DFT results

| Formula | Space group | Method | Result | measured |
|---|---|---|---|---|
| C₉H₁₀NO₉Sm | P1̄ | r2SCAN+rVV10 | volume 10.1 Å³/atom | - |
| C₆H₂O₂Cl₄·3H₂O | P1̄ | r2SCAN+rVV10 | formation energy -0.65 eV/atom | - |
| orthorhombic NiLuO₃ | - | PET-OMat-S (machine-learned potential) | volume 10.5 Å³/atom | NiLuO3 (P21/c): volume = 10.31 Å³/atom (diffraction) |
| interface of ZnCdSe (Zn fraction 0.375) with CdMgS (Cd fraction 0.5) on a (001) Zn₀.₆₂₅Cd₀.₃₇₅Se substrate | - | HSE06+SOC | electron barrier from the first layer into the second 0.450 eV; hole barrier from the first layer into the second 1.03 eV; computed first layer's gap 1.60 eV; computed second layer's gap 3.09 eV | - |